Computed values

compound  space group  system  lab value  theory  remark  result
Ni2AuSe4  P-1  -  -  r²SCAN  -  N(EF) including spin-orbit coupling 0.58 per eV per atom
K2Cu2HfS4  C2/m  -  -  r²SCAN  -  calculated spin-orbit-corrected direct band-gap energy 0.28 eV
W₃Sc₂O₁₂  Pbcn, orthorhombic  Cl substitutional on O, Wyckoff position 8d at (0.17, 0.36, 0.2), chemical potential limit that minimizes the defect formation energy  -  r²SCAN with HSE06 band edges  -  defect formation energy at the valence band maximum (q = +1) -2.21 eV; defect formation energy at the valence band maximum (q = 0) 1.92 eV; defect formation energy at the valence band maximum (q = -1) 7.08 eV
ZrTaB4  P6/mmm  -  -  r²SCAN  -  4d-projected electron count per Zr site in the occupied bands 3.0; mean energy of the filled zirconium 4d states measured from the Fermi level -4.22 eV; 5d-projected electron count per Ta site in the occupied bands 3.9; mean energy of the filled tantalum 5d states measured from the Fermi level -4.95 eV; 2p-projected electron count per B site in the occupied bands 2.5; mean energy of the filled boron 2p states measured from the Fermi level -6.02 eV
SnSr₄Se₅  I4, tetragonal  -  -  r²SCAN+rVV10  -  in-plane (ab) electron effective mass 0.63 mₑ; conduction-band effective mass along c 0.20 mₑ
Mn₇SiO₁₂  I4₁/acd, tetragonal  -  -  PBE+U  -  stiffness matrix element C33 262 GPa; stiffness matrix element C44 51.2 GPa; stiffness matrix element C66 19.6 GPa
Mg3In  P63/mmc  neutral In-on-Mg antisite, 24-atom cell  -  r²SCAN  -  average nearest-neighbor outward relaxation at the defect site 0.013 Å; maximum host-atom displacement Δr_max 0.087 Å
CoCdPbO₄  Imma, orthorhombic  -  -  r²SCAN+U  -  atomic volume 13.5 A^3/atom
rock-salt CaSe  -  -  bulk modulus 51 GPa (equation of state)  r²SCAN+rVV10  -  bulk elastic modulus 54 GPa
In₇Mg₅Ba  Imm2, orthorhombic  -  -  r²SCAN  -  Drude plasma energy ħΩ_p 4.89 eV; Fermi velocity vF (rms) 8.25 ×10⁵ m/s; ρ·λ 17.8 ×10⁻¹⁶ Ω m²; min. plasma freq. 4.65 eV; ωp,max 5.29 eV; ρλ along the most favorable axis 15.1 ×10⁻¹⁶ Ω m²
Cd(NH3)2S  C2/c  -  -  r²SCAN+rVV10  -  electric field gradient Vzz at S -5.68 ×10²¹ V/m²; (Vxx − Vyy)/Vzz at the S site 0.84; size of the S NMR quadrupolar coupling CQ 9.52 MHz; highest nuclear quadrupole resonance frequency of sulfur 5.29 MHz
ordered Mg₀.₅Zn₀.₅SnS₃O₁₂  R3, rhombohedral  -  -  r²SCANh  -  atomic volume 13.2 A^3/atom
ordered KMgAs₀.₅P₀.₅  P4mm, tetragonal  O substitutional on As  -  r²SCAN+rVV10 with HSE06 band edges  -  PL band width W(300 K) for hole capture by the 0 state 0.31 eV
amorphous WO3  -  Cl on O's site  -  HSE  this method failed its lab check; a learned potential made the glass; the carrier often lies away from the defect  σ of ε(0/-1) − E_VBM over sites 0.29 eV; σ of ε(+1/-1) − E_VBM over sites 0.19 eV
Sn₄Pd₂CeSr  Amm2, orthorhombic  -  -  r²SCAN  -  mean atoms-in-molecules (AIM) charge on Sr 1.40 e; mean atoms-in-molecules (AIM) charge on Ce 1.52 e; mean atoms-in-molecules (AIM) charge on Pd -1.01 e; mean atoms-in-molecules (AIM) charge on Sn -0.23 e
V₂SnSrO₈  C2/c, monoclinic  -  -  r²SCAN  -  phonon free energy at 50 K 73 meV/atom; phonon free energy at 100 K 71 meV/atom; phonon free energy at 200 K 60 meV/atom; phonon free energy at 298 K 43 meV/atom; phonon free energy at 600 K -45 meV/atom; phonon free energy at 1000 K -217 meV/atom
Pt₅Co  C2/m, monoclinic  -  -  r²SCAN  metallic, and in good metals electrons carry most of the heat  Pugh's ductility index (B/G) 2.77; longitudinal elastic wave velocity (vl) 4.37 km s⁻¹; transverse acoustic velocity 2.16 km s⁻¹; mean sound velocity vm 2.42 km s⁻¹; Debye temp. 294 K; glass limit of κ_lat 0.80 W/m·K
RhInZnO₄  Imma, orthorhombic  at T = 600 K  -  r²SCAN  -  median free path ℓ of the phonons that carry heat 59 nm; median heat-carrier speed 2.8 km s⁻¹; median lifetime of heat-carrying phonons 18 ps
Ga₃NiO₃  P1, triclinic  -  -  r²SCAN  -  density 6.90 g/cm^3; E_compound − E_competing phases 50 meV/atom; E_coh per atom 4.65 eV per atom; electronic density of states at the Fermi level N(EF) 0.13 per eV per atom
ordered In₀.₂₅Al₀.₇₅As  I4/mmm, tetragonal  -  -  GGA-PBEsol  -  lowest zone-center optical phonon frequency (negative if imaginary) 24.58 cm⁻¹
MoSBr  F-43m, cubic  -  -  r²SCAN  -  powder SHG coefficient 26.4 pm/V; maximum second-order NLO coefficient d for co-polarized fundamental and SH waves 36.1 pm/V; index of refraction (n) 2.744; Miller's rule coefficient Δ 0.095 pm/V
MnMo₂V₃  Cmmm, orthorhombic  -  -  r²SCAN  -  3d-projected electron count per V site in the occupied bands 3.9; mean energy of the filled vanadium 3d states measured from the Fermi level -1.80 eV; 4d-projected electron count per Mo site in the occupied bands 5.4; mean energy of the filled molybdenum 4d states measured from the Fermi level -2.31 eV; 3d-projected electron count per Mn site in the occupied bands 5.7; mean energy of the filled manganese 3d states measured from the Fermi level -2.40 eV
Cs2InAsTe  C2/m  -  -  r²SCAN+rVV10  -  atomic volume 42.4 A^3/atom
HfSrF₆  P2₁/c, monoclinic  -  -  r²SCAN  -  calculated spin-orbit-corrected direct band-gap energy 8.13 eV
PtRuTi₄  P4/mmm, tetragonal  -  -  WC  -  electronic DOS in a window of about ±0.2 eV centered on the Fermi energy 0.656 states/eV per atom
amorphous 25La₂O₃–21.9Nb₂O₅–43.8ZrO₂–9.4Bi₂O₃ (mol%)  -  -  -  r²SCAN+rVV10  a learned potential made the glass; this method failed its lab check; its conductivities tend to be low  κAF at 600 K 0.861 W/m·K
AuPt gate electrode on a-Al₂O₃  -  -  -  r²SCAN with HSE06 band edges  a learned potential made the glass; doubtful  p-type Schottky barrier 3.21 eV
K2NiF4-type Ca₂SiO₄  -  free holes  -  HSE06 with spin–orbit coupling  -  thermoelectric power (TEP) at 300 K with doping of 1e+18 per cubic centimetre 631 μV/K; thermoelectric power (TEP) at 300 K with doping of 1e+19 per cubic centimetre 434 μV/K; thermoelectric power (TEP) at 300 K with doping of 1e+20 per cubic centimetre 242 μV/K; thermoelectric power (TEP) at 300 K with doping of 1e+21 per cubic centimetre 90 μV/K
CuScSnS4  Imma  119Sn Mössbauer spectrum  -  r²SCAN  -  tin isomer shift referenced to SnO₂ or CaSnO₃ 1.30 mm/s; Mössbauer quadrupole splitting of tin 0.21 mm/s; electric field gradient Vzz at Sn -2.49 ×10²¹ V/m²; (Vxx − Vyy)/Vzz at the Sn site 0.40
GaVFe₂  P4/mmm, tetragonal  -  -  r²SCAN  -  enthalpy of formation -0.09 eV per atom
HgRbSbSe₃  P2₁/c, monoclinic  (010)-oriented surface, top layer a half-occupied layer of Hg, then RbSe  -  r²SCAN+rVV10  -  surface formation energy 0.49 J m-2
NiAs-type ScTe  -  (10-10)-oriented surface  -  r²SCAN  -  WF 3.72 eV